* ThPb3 [Pm-3m]: r2SCAN meta-GGA cell volume per atom 29.3 Å^3/atom; vs expt.: volume 28.61 Å³/atom (diffraction)